Simulation summary

Within r2SCAN, tetragonal PdNiLaSi₂ (I-4m2, no. 119) is found to have an optical reflectivity R at 450 nm of 43 %, an optical reflectivity R at 550 nm of 40 %, an optical reflectivity R at 633 nm of 42 % and an optical reflectivity R at 650 nm of 44 %.

V_Al in cubic Al₃GaP₄ (P-43m, no. 215) was studied in r2SCAN with HSE06 band edges (remark: further charges may be stable), where its luminescence band width at 300 K for capture of an electron by the defect with charge 0 equals 0.24 eV.

Within r2SCAN, trigonal PtBiSrO₆ (P312, no. 149) is found to have a Pt spin moment magnitude (with SOC) of 0.22 μ_B and a net spin moment with SOC of 0.70 μB per formula unit.

marcasite-type RuSb₂ (Pnnm, no. 58) was studied in OFR2, where its lattice parameter along the a axis equals 5.953 Å, its cell parameter along the b axis equals 6.676 Å and its c-axis length equals 3.193 Å. In experiments on it, a = 5.951, b = 6.674, c = 3.179 Å (diffraction, on the paper's own axes).